With SOGGA11, we obtain for CrVZrN3 (P3m1) a V/N of 9.8 Å^3/atom.
Calculations on ordered LiMg0.5Hg0.5N (R3m, rhombohedral) with r2SCAN yield a V/N of 11.7 Å^3/atom.
Calculations on CuAu2Y3Mg3 (P-62m, hexagonal) (-2.4% biaxial strain parallel to (11-20)) with PET-OMat-S (machine-learned potential) yield a V/N of 22.0 Å^3/atom.
Calculations on ScLaMg6 (P4/mmm, tetragonal) with r2SCAN yield a V/N of 24.5 Å^3/atom.
Calculations on In5YCa4 (P4/mmm, tetragonal) with r2SCAN yield a V/N of 27.9 Å^3/atom.
With MACE-MPA-0 (machine-learned potential), we obtain for Ti2Cr2C3 (R3m) a V/N of 10.0 Å^3/atom.
Calculations on Pt3W (I4/mmm, tetragonal) with r2SCAN yield a V/N of 15.2 Å^3/atom.
Calculations on InYSe3 (Cmc2_1, orthorhombic) with HSE06+D3 yield a V/N of 26.6 Å^3/atom.
With r2SCAN, we obtain for Ga5ZnAg4 (C2/m, monoclinic) a V/N of 17.7 Å^3/atom.
With PET-OMat-S (machine-learned potential), we obtain for In6Rh4Sc3Zr3 (Amm2, orthorhombic) a V/N of 20.2 Å^3/atom.
With HISS+SOC, we obtain for AuPd2V (P4/mmm, tetragonal) (+1.5% uniaxial deformation along [100]) a V/N of 15.1 Å^3/atom.
With PBEsol, we obtain for MoNbO5 (P4/nmm, tetragonal) a V/N of 13.9 Å^3/atom.
With r2SCAN, we obtain for a random solid solution of V0.233Mn0.767B (Cmcm, orthorhombic) a V/N of 8.6 Å^3/atom.
With mBEEF, we obtain for Cu2Al2Rh (P4/m, tetragonal) (remark: doubtful: it relaxed to a cell whose proportions differ from the given one's by over 8%) a V/N of 12.6 Å^3/atom.
With PBEsol, we obtain for PtSi (P4/nmm) a V/N of 14.3 Å^3/atom. As measured, PtSi (Pnma) has a volume of 14.95 Å³/atom (diffraction).
Calculations on Bi2S2Te (I4/mmm, tetragonal) with r2SCAN yield a V/N of 27.9 Å^3/atom.